formula, space group, system, measured, theory, mean atomic volume [Å³ per atom]
TcAg2Zn, P-31m, -, -, DFT-r2SCAN, 16
R-Nb2O5, -, uniaxial strain ∥ [010]: +1%, unstrained Nb2O5 (C2/m): volume 14.64 Å³/atom (diffraction), DFT (LDA), 14
monoclinic cesium strontium plutonium oxide (Cs3Sr2PuO6), C2/m, -, -, r²SCAN+U, 20
orthorhombic Fe3Al2 intermetallic, Fdd2, -, -, DFT-r2SCAN, 13
monoclinic HgCd3MgSeTe4, Cm, -, -, DFT-PBEsol, 33
Fe2P-type Pd2Ge, -, -, -, DFT-HSE06, 15
monoclinic TiSrSiO5, C2/c, -, -, DFT-r2SCAN, 12
rhombohedral ScSiTe3, R-3, -, -, DFT-HSE06, 33